First-principles data

crystal  symmetry  case  lab value  functional  remark  result
Pb$_2$O$_3$  P2$_1$/c  on the r2SCAN structure  -  G0W0@r2SCAN  -  calculated lowest direct bandgap 2.31 eV
CsBeVS$_3$  Cmcm  -  -  r2SCAN meta-GGA  -  calculated lowest direct bandgap 0.66 eV
K$_2$Nb$_4$O$_{11}$  P1  -  -  r2SCAN meta-GGA  -  calculated lowest direct bandgap 2.86 eV
TlSrCl$_3$  Cmcm  -  -  HSE06 hybrid DFT  -  calculated lowest direct bandgap 5.15 eV; calculated band gap in the presence of spin-orbit coupling 4.69 eV
SiSeS  C2/m  -  -  HSE06 hybrid DFT  -  calculated lowest direct bandgap 3.54 eV; calculated band gap in the presence of spin-orbit coupling 3.15 eV
ZnBe$_2$V$_2$O$_8$  P$\bar{3}$  -  -  HSE06 hybrid DFT  -  calculated lowest direct bandgap 4.89 eV
Li$_2$ZnSe$_2$  P3m1  -  -  HSE06 hybrid DFT  -  calculated lowest direct bandgap 2.49 eV
MoO$_2$Cl$_2$  Cmc2$_1$  -  -  HSE06 hybrid DFT  -  calculated lowest direct bandgap 3.31 eV; calculated band gap in the presence of spin-orbit coupling 3.30 eV
ZnCr$_2$O$_7$  P2$_1$  -  -  HSE06 hybrid DFT  -  calculated lowest direct bandgap 3.91 eV; calculated band gap in the presence of spin-orbit coupling 3.90 eV
VOF$_3$  P4$_1$  -  -  HSE06 hybrid DFT  -  calculated lowest direct bandgap 5.14 eV; calculated band gap in the presence of spin-orbit coupling 5.14 eV
Br₅NaTc  C2/c, monoclinic  -  -  r2SCAN+rVV10  -  calculated lowest direct bandgap 1.19 eV
SiI$_2$Br  C2/m  -  -  HSE06 hybrid DFT  -  calculated lowest direct bandgap 4.09 eV; calculated band gap in the presence of spin-orbit coupling 3.72 eV; calculated direct band gap with SOC 3.84 eV
Ag$_3$PS$_4$  Pmn2$_1$  -  band gap 2.43 eV (powder, diffuse reflectance), optical gap 2.43 eV (at room temperature, by diffuse reflectance)  HSE06 hybrid DFT  -  calculated lowest direct bandgap 2.21 eV; calculated band gap in the presence of spin-orbit coupling 2.20 eV; volumetric mass density 4.56 g/cc; formation energy with respect to competing phases -30 meV per atom
Y2S2BrCl  Pmm2  -  -  r2SCAN+rVV10  -  calculated lowest direct bandgap 3.24 eV
SrPtO$_3$  Pnma  -  -  HSE06 hybrid DFT  -  calculated lowest direct bandgap 1.73 eV; calculated band gap in the presence of spin-orbit coupling 1.58 eV; calculated direct band gap with SOC 1.58 eV
Pb$_2$PtF$_8$  C2/m  -  -  HSE06 hybrid DFT  -  calculated lowest direct bandgap 3.58 eV; calculated band gap in the presence of spin-orbit coupling 3.37 eV; calculated direct band gap with SOC 3.63 eV
Zn$_2$SnSe$_4$  P$\bar{4}$2m  -  -  HSE06 hybrid DFT  -  calculated lowest direct bandgap 1.34 eV; calculated band gap in the presence of spin-orbit coupling 1.25 eV; calculated direct band gap with SOC 1.25 eV
Tl2Cu2TiTe4  C222  -  -  r2SCAN+rVV10  -  calculated lowest direct bandgap 1.07 eV; calculated band gap in the presence of spin-orbit coupling 0.57 eV
Cs$_2$NpBr$_5$Cl  I4mm  -  -  HSE06 hybrid DFT  -  calculated lowest direct bandgap 3.33 eV
C$_{10}$H$_{14}$N$_2$O$_6$  C2  -  -  r2SCAN+rVV10  -  calculated lowest direct bandgap 3.59 eV
C20H18CdN2O10  P-1  -  -  HSE06 hybrid DFT  -  calculated lowest direct bandgap 3.18 eV; calculated band gap in the presence of spin-orbit coupling 3.08 eV
CaMgTe2  R-3m  -  -  HSE06 hybrid DFT  -  calculated lowest direct bandgap 3.23 eV
Sc2WO6  P321  -  -  HSE06 hybrid DFT  -  calculated lowest direct bandgap 4.67 eV
LiHo3Ge2O8F2  C2/c  -  -  HSE06 hybrid DFT  4f levels left out  calculated lowest direct bandgap 6.19 eV; calculated band gap in the presence of spin-orbit coupling 6.18 eV
Rb$_2$NiPd$_2$S$_4$  Fmmm  -  -  HSE06 hybrid DFT  -  calculated lowest direct bandgap 2.25 eV; calculated band gap in the presence of spin-orbit coupling 2.03 eV
Ba2Cu3ScO6  P4/mmm  -  -  HSE06 hybrid DFT  -  calculated lowest direct bandgap 3.23 eV
Sr-åkermanite (Sr$_2$MgSi$_2$O$_7$)  -  on the r2SCAN structure  -  CAM-B3LYP  -  calculated lowest direct bandgap 9.82 eV
NiTa2O6  P42/mnm  -  -  r2SCANh  -  calculated lowest direct bandgap 4.21 eV
KTlGeSe$_2$S  C2/m  -  -  r2SCAN+rVV10  -  calculated lowest direct bandgap 2.04 eV; calculated band gap in the presence of spin-orbit coupling 1.65 eV
RbAgUSe$_3$  Cmcm  -  -  HSE06 hybrid DFT  -  calculated lowest direct bandgap 2.04 eV
ordered Zr$_{0.5}$Ti$_{0.5}$CoSb  Pm  -  -  HSE06 hybrid DFT  -  calculated lowest direct bandgap 1.45 eV; calculated band gap in the presence of spin-orbit coupling 1.44 eV; calculated direct band gap with SOC 1.44 eV
Sn$_3$SbF$_9$  Pbcm  -  -  HSE06 hybrid DFT  -  calculated lowest direct bandgap 4.52 eV; calculated band gap in the presence of spin-orbit coupling 4.49 eV; calculated direct band gap with SOC 4.49 eV